According to PBEsol, harmonic, PrCd3 (space group Fm-3m) has a lowest Γ-point optical phonon frequency (PBEsol, negative if imaginary) of 91 cm^-1, an ω_max(Γ) (PBEsol, no NAC) of 142 cm^-1, a PBEsol-calculated frequency of the lowest-lying cell-doubling phonon (negative for an unstable mode) of 38 cm^-1, a PBEsol frequency of the most unstable phonon mode (negative, or 0 if no mode is imaginary) of 0 cm^-1, an ω_max (PBEsol phonons) of 156 cm^-1 and a centroid of the PBEsol phonon density of states of 93 cm^-1.
At the PBEsol, harmonic level, HfSb2 (space group I4/mcm) (element: Sb) shows a lowest Γ-point optical phonon frequency (PBEsol, negative if imaginary) of 57 cm^-1, an ω_max(Γ) (PBEsol, no NAC) of 204 cm^-1, a PBEsol-calculated frequency of the lowest-lying cell-doubling phonon (negative for an unstable mode) of 66 cm^-1, a GGA-PBEsol frequency of the leading phonon instability (negative, 0 if absent) of 0 cm^-1, an ω_max (PBEsol phonons) of 204 cm^-1 and a centroid of the PBEsol phonon density of states of 124 cm^-1.
At the PBEsol, harmonic level, UCo3B2 (space group P6/mmm) shows a lowest Γ-point optical phonon frequency (PBEsol, negative if imaginary) of 126 cm^-1, an ω_max(Γ) (PBEsol, no NAC) of 660 cm^-1, a PBEsol-calculated frequency of the lowest-lying cell-doubling phonon (negative for an unstable mode) of -131 cm^-1, a GGA-PBEsol frequency of the leading phonon instability (negative, 0 if absent) of -131 cm^-1 and an ω_max (PBEsol phonons) of 720 cm^-1.
At the PBEsol, harmonic level, L21 HoAg2In shows a lowest Γ-point optical phonon frequency (PBEsol, negative if imaginary) of 95 cm^-1, an ω_max(Γ) (PBEsol, no NAC) of 132 cm^-1, a PBEsol-calculated frequency of the lowest-lying cell-doubling phonon (negative for an unstable mode) of 25 cm^-1, a GGA-PBEsol frequency of the leading phonon instability (negative, 0 if absent) of 0 cm^-1, an ω_max (PBEsol phonons) of 151 cm^-1 and a centroid of the PBEsol phonon density of states of 96 cm^-1.
According to PBEsol, harmonic, Li2SrAs2 (space group I4/mmm) has a lowest Γ-point optical phonon frequency (PBEsol, negative if imaginary) of 72 cm^-1, an ω_max(Γ) (PBEsol, no NAC) of 391 cm^-1, a PBEsol-calculated frequency of the lowest-lying cell-doubling phonon (negative for an unstable mode) of 47 cm^-1, a GGA-PBEsol frequency of the leading phonon instability (negative, 0 if absent) of 0 cm^-1, an ω_max (PBEsol phonons) of 402 cm^-1 and a centroid of the PBEsol phonon density of states of 211 cm^-1.
At the PBEsol, harmonic level, Na2PbTeO6 (space group R-3) (element: Te) shows a lowest Γ-point optical phonon frequency (PBEsol, negative if imaginary) of 53 cm^-1, an ω_max(Γ) (PBEsol, no NAC) of 704 cm^-1, a PBEsol-calculated frequency of the lowest-lying cell-doubling phonon (negative for an unstable mode) of -23 cm^-1, a GGA-PBEsol frequency of the leading phonon instability (negative, 0 if absent) of -23 cm^-1 and an ω_max (PBEsol phonons) of 711 cm^-1.
At the PBEsol, harmonic level, NaFe2Al6Si3 (space group P6/mmm) (element: Si) shows a lowest Γ-point optical phonon frequency (PBEsol, negative if imaginary) of 98 cm^-1, an ω_max(Γ) (PBEsol, no NAC) of 493 cm^-1, a PBEsol-calculated frequency of the lowest-lying cell-doubling phonon (negative for an unstable mode) of 76 cm^-1, a GGA-PBEsol frequency of the leading phonon instability (negative, 0 if absent) of 0 cm^-1, an ω_max (PBEsol phonons) of 504 cm^-1 and a centroid of the PBEsol phonon density of states of 253 cm^-1.
According to PBEsol, harmonic, Li6BaZn2 (space group P-3m1) (element: Ba) has a lowest Γ-point optical phonon frequency (PBEsol, negative if imaginary) of 37 cm^-1, an ω_max(Γ) (PBEsol, no NAC) of 389 cm^-1, a PBEsol-calculated frequency of the lowest-lying cell-doubling phonon (negative for an unstable mode) of -6 cm^-1 and an ω_max (PBEsol phonons) of 404 cm^-1.
According to PBEsol, harmonic, Li4Ti11B6O12 (space group P-62m) has a lowest Γ-point optical phonon frequency (PBEsol, negative if imaginary) of -50 cm^-1, an ω_max(Γ) (PBEsol, no NAC) of 1066 cm^-1, a PBEsol-calculated frequency of the lowest-lying cell-doubling phonon (negative for an unstable mode) of 62 cm^-1, a GGA-PBEsol frequency of the leading phonon instability (negative, 0 if absent) of -50 cm^-1 and an ω_max (PBEsol phonons) of 1066 cm^-1.
At the PBEsol, harmonic level, ZrGeSi (space group Cmcm) (element: Ge) shows a lowest Γ-point optical phonon frequency (PBEsol, negative if imaginary) of 117 cm^-1, an ω_max(Γ) (PBEsol, no NAC) of 422 cm^-1, a PBEsol-calculated frequency of the lowest-lying cell-doubling phonon (negative for an unstable mode) of 73 cm^-1, a GGA-PBEsol frequency of the leading phonon instability (negative, 0 if absent) of 0 cm^-1, an ω_max (PBEsol phonons) of 428 cm^-1 and a centroid of the PBEsol phonon density of states of 216 cm^-1.
According to PBEsol, harmonic, NaGa2 (space group Imma) has a lowest Γ-point optical phonon frequency (PBEsol, negative if imaginary) of 83 cm^-1, an ω_max(Γ) (PBEsol, no NAC) of 191 cm^-1, a PBEsol-calculated frequency of the lowest-lying cell-doubling phonon (negative for an unstable mode) of 35 cm^-1, a GGA-PBEsol frequency of the leading phonon instability (negative, 0 if absent) of 0 cm^-1, an ω_max (PBEsol phonons) of 204 cm^-1 and a centroid of the PBEsol phonon density of states of 131 cm^-1.
According to PBEsol, harmonic, Nb4SnB2S (space group P-6m2) has a lowest Γ-point optical phonon frequency (PBEsol, negative if imaginary) of 91 cm^-1, an ω_max(Γ) (PBEsol, no NAC) of 662 cm^-1, a PBEsol-calculated frequency of the lowest-lying cell-doubling phonon (negative for an unstable mode) of 52 cm^-1, a GGA-PBEsol frequency of the leading phonon instability (negative, 0 if absent) of 0 cm^-1, an ω_max (PBEsol phonons) of 662 cm^-1 and a centroid of the PBEsol phonon density of states of 307 cm^-1.
Experimentally, AlB2 (P6/mmm) has a highest zone-centre phonon of 980 cm⁻¹ (hexagonal AlB2-type, Raman scattering). According to PBEsol, harmonic, AlB2 (space group P6/mmm) has a lowest Γ-point optical phonon frequency (PBEsol, negative if imaginary) of 298 cm^-1, an ω_max(Γ) (PBEsol, no NAC) of 976 cm^-1, a PBEsol-calculated frequency of the lowest-lying cell-doubling phonon (negative for an unstable mode) of 175 cm^-1, a GGA-PBEsol frequency of the leading phonon instability (negative, 0 if absent) of 0 cm^-1, an ω_max (PBEsol phonons) of 1004 cm^-1 and a centroid of the PBEsol phonon density of states of 502 cm^-1.
According to PBEsol, harmonic, CsOH·4H2O (space group Amm2) has a lowest Γ-point optical phonon frequency (PBEsol, negative if imaginary) of -65 cm^-1, an ω_max(Γ) (PBEsol, no NAC) of 3684 cm^-1, a PBEsol-calculated frequency of the lowest-lying cell-doubling phonon (negative for an unstable mode) of -65 cm^-1, a GGA-PBEsol frequency of the leading phonon instability (negative, 0 if absent) of -65 cm^-1 and an ω_max (PBEsol phonons) of 3685 cm^-1.
At the PBEsol, harmonic level, BeCN2 (space group I-4m2) shows a lowest Γ-point optical phonon frequency (PBEsol, negative if imaginary) of 358 cm^-1, an ω_max(Γ) (PBEsol, no NAC) of 2128 cm^-1, a PBEsol-calculated frequency of the lowest-lying cell-doubling phonon (negative for an unstable mode) of 61 cm^-1, a GGA-PBEsol frequency of the leading phonon instability (negative, 0 if absent) of 0 cm^-1, an ω_max (PBEsol phonons) of 2280 cm^-1 and a centroid of the PBEsol phonon density of states of 692 cm^-1.
At the PBEsol, harmonic level, YbIrH3 (space group Pm-3m) (element: Ir) shows a lowest Γ-point optical phonon frequency (PBEsol, negative if imaginary) of 85 cm^-1, an ω_max(Γ) (PBEsol, no NAC) of 1216 cm^-1, a PBEsol-calculated frequency of the lowest-lying cell-doubling phonon (negative for an unstable mode) of 55 cm^-1, a GGA-PBEsol frequency of the leading phonon instability (negative, 0 if absent) of 0 cm^-1, an ω_max (PBEsol phonons) of 1524 cm^-1 and a centroid of the PBEsol phonon density of states of 561 cm^-1.
According to PBEsol, harmonic, CaIn2Bi2 (space group P63/mmc) has a lowest Γ-point optical phonon frequency (PBEsol, negative if imaginary) of 21 cm^-1, an ω_max(Γ) (PBEsol, no NAC) of 177 cm^-1, a PBEsol-calculated frequency of the lowest-lying cell-doubling phonon (negative for an unstable mode) of -10 cm^-1, a GGA-PBEsol frequency of the leading phonon instability (negative, 0 if absent) of -10 cm^-1 and an ω_max (PBEsol phonons) of 177 cm^-1.
In experiments on ThTi2O6 (C2/m), the highest zone-centre phonon is 765 cm⁻¹ (brannerite (monoclinic), ceramic, Raman spectroscopy). At the PBEsol, harmonic level, brannerite-type ThTi2O6 (element: Th) shows a lowest Γ-point optical phonon frequency (PBEsol, negative if imaginary) of 107 cm^-1, an ω_max(Γ) (PBEsol, no NAC) of 751 cm^-1, a PBEsol-calculated frequency of the lowest-lying cell-doubling phonon (negative for an unstable mode) of 35 cm^-1, a GGA-PBEsol frequency of the leading phonon instability (negative, 0 if absent) of 0 cm^-1, an ω_max (PBEsol phonons) of 799 cm^-1 and a centroid of the PBEsol phonon density of states of 356 cm^-1.
At the PBEsol, harmonic level, TaTc2Sb (space group Fm-3m) (element: Sb) shows a lowest Γ-point optical phonon frequency (PBEsol, negative if imaginary) of 135 cm^-1, an ω_max(Γ) (PBEsol, no NAC) of 234 cm^-1, a PBEsol-calculated frequency of the lowest-lying cell-doubling phonon (negative for an unstable mode) of 87 cm^-1, a GGA-PBEsol frequency of the leading phonon instability (negative, 0 if absent) of 0 cm^-1, an ω_max (PBEsol phonons) of 255 cm^-1 and a centroid of the PBEsol phonon density of states of 165 cm^-1.
At the PBEsol, harmonic level, ThRuSn (space group P4/nmm) (element: Sn) shows a lowest Γ-point optical phonon frequency (PBEsol, negative if imaginary) of 67 cm^-1, an ω_max(Γ) (PBEsol, no NAC) of 195 cm^-1, a PBEsol-calculated frequency of the lowest-lying cell-doubling phonon (negative for an unstable mode) of 17 cm^-1, a GGA-PBEsol frequency of the leading phonon instability (negative, 0 if absent) of 0 cm^-1, an ω_max (PBEsol phonons) of 203 cm^-1 and a centroid of the PBEsol phonon density of states of 130 cm^-1.
According to PBEsol, harmonic, OsBeGe (space group I4mm) (element: Ge) has a lowest Γ-point optical phonon frequency (PBEsol, negative if imaginary) of 180 cm^-1, an ω_max(Γ) (PBEsol, no NAC) of 482 cm^-1, a PBEsol-calculated frequency of the lowest-lying cell-doubling phonon (negative for an unstable mode) of 119 cm^-1, a GGA-PBEsol frequency of the leading phonon instability (negative, 0 if absent) of 0 cm^-1, an ω_max (PBEsol phonons) of 503 cm^-1 and a centroid of the PBEsol phonon density of states of 269 cm^-1.
According to PBEsol, harmonic, Mg16ZrAl12 (space group I-43m) has a lowest Γ-point optical phonon frequency (PBEsol, negative if imaginary) of 90 cm^-1, an ω_max(Γ) (PBEsol, no NAC) of 340 cm^-1, a PBEsol-calculated frequency of the lowest-lying cell-doubling phonon (negative for an unstable mode) of 44 cm^-1, a GGA-PBEsol frequency of the leading phonon instability (negative, 0 if absent) of 0 cm^-1, an ω_max (PBEsol phonons) of 340 cm^-1 and a centroid of the PBEsol phonon density of states of 197 cm^-1.
According to PBEsol, harmonic, LaSi (space group Cmcm) has a lowest Γ-point optical phonon frequency (PBEsol, negative if imaginary) of 111 cm^-1, an ω_max(Γ) (PBEsol, no NAC) of 332 cm^-1, a PBEsol-calculated frequency of the lowest-lying cell-doubling phonon (negative for an unstable mode) of 45 cm^-1, a GGA-PBEsol frequency of the leading phonon instability (negative, 0 if absent) of 0 cm^-1, an ω_max (PBEsol phonons) of 332 cm^-1 and a centroid of the PBEsol phonon density of states of 173 cm^-1.
At the PBEsol, harmonic level, ordered Cs0.5Li1.5HgS2 (space group I-4m2) shows a lowest Γ-point optical phonon frequency (PBEsol, negative if imaginary) of 27 cm^-1, an ω_max(Γ) (PBEsol, no NAC) of 394 cm^-1, a PBEsol-calculated frequency of the lowest-lying cell-doubling phonon (negative for an unstable mode) of 18 cm^-1, an ω_max (PBEsol phonons) of 401 cm^-1, a centroid of the PBEsol phonon density of states of 186 cm^-1 and a top-to-bottom frequency ratio of the lowest-lying gap in the PBEsol phonon spectrum (1 when there is no gap) of 1.